Simulation summary

LuSeBr (Pmmn) | r2SCAN+rVV10 | average volume per atom: 29 Å³/atom
Cu3Ge2Sb5 (I-4m2, no. 119) | r2SCAN+rVV10 | average volume per atom: 26 Å³/atom
In5SnBi (P4/mmm, no. 123) | r²SCAN | average volume per atom: 29 Å³/atom
InAl5N6 (P3m1, no. 156), -3% biaxial strain in the (0001) plane | r²SCAN | average volume per atom: 11 Å³/atom
CaAgCoF6 (Cc, no. 9) | r2SCAN+U | average volume per atom: 14 Å³/atom
Sc4RhCu2In (R-3m, no. 166), at 4 GPa | PET-OMat-S (machine-learned potential) | average volume per atom: 18 Å³/atom
Nb5Mo3 (P4/mmm, no. 123), at 4.5 GPa | HSE12s | average volume per atom: 16 Å³/atom
BiInS (Pnma, no. 62) | r2SCAN+rVV10 | average volume per atom: 29 Å³/atom
Li2PdO2 (Immm, no. 71) | r²SCAN | average volume per atom: 10 Å³/atom [measured: volume = 10.41 Å³/atom (diffraction)]
Ti4GeBCP (P3m1, no. 156), 1 + 1 superlattice | PET-OMat-S (machine-learned potential) | average volume per atom: 13 Å³/atom
(NH3)2·H2O (P2_1/c, no. 14) | r2SCAN+rVV10 | average volume per atom: 8 Å³/atom
BaCaZn2Si2 (P-3m1, no. 164) | HSEsol | average volume per atom: 23 Å³/atom
Ca2TaNO3 (Cmcm) | r²SCAN | average volume per atom: 14 Å³/atom
Cu5Te4 (Pmm2, no. 25) | r²SCAN | average volume per atom: 21 Å³/atom
Y3Mg3CuAgAl (P-6, no. 174) | r²SCAN | average volume per atom: 23 Å³/atom
Ba2Mg6Si2Ge (Amm2, no. 38) | PET-OMat-S (machine-learned potential) | average volume per atom: 26 Å³/atom
CaPd4GaSn2 (R-3m, no. 166) | r²SCAN | average volume per atom: 19 Å³/atom
Th2Zn17-type Y2Fe17N3 | r²SCAN | average volume per atom: 12 Å³/atom
KSi2O3N (P6_322, no. 182) | r²SCAN | average volume per atom: 14 Å³/atom
HfWN3 (C2/m, no. 12), no spin | r²SCAN | average volume per atom: 13 Å³/atom
CsNaSeO4 (P63) | r²SCAN | average volume per atom: 20 Å³/atom
KLi3AgNBr2 (R3m, no. 160) | PET-OMat-S (machine-learned potential) | average volume per atom: 21 Å³/atom
Rb2FeH4 (I4/mmm, no. 139) | LDA | average volume per atom: 19 Å³/atom
Cs2GeTe4 (Pnma, no. 62) | r2SCAN+rVV10 | average volume per atom: 40 Å³/atom
La3Pd4Se (P4/mmm) | r²SCAN | average volume per atom: 24 Å³/atom
TlMnInCl4 (P2_1/m, no. 11) | r2SCAN+U+rVV10 | average volume per atom: 29 Å³/atom
La3CuGe3 (Imm2), -3% biaxial strain in the (001) plane | MACE-MPA-0 (machine-learned potential) | average volume per atom: 24 Å³/atom
Mg3Pt2Cu (P4/mmm, no. 123) | GGA-PBEsol | average volume per atom: 15 Å³/atom
Ga3PSb2 (Pmm2, no. 25) | GGA-PBEsol | average volume per atom: 25 Å³/atom
Ti2GaB3 (Imm2, no. 44) | GGA-PBEsol | average volume per atom: 10 Å³/atom
InAl2PAs2 (Imm2), at 2 GPa | GFN1-xTB (tight binding) | average volume per atom: 22 Å³/atom
ordered Mg0.5Cd0.5O (R3m, no. 160) | GGA-PBEsol | average volume per atom: 14 Å³/atom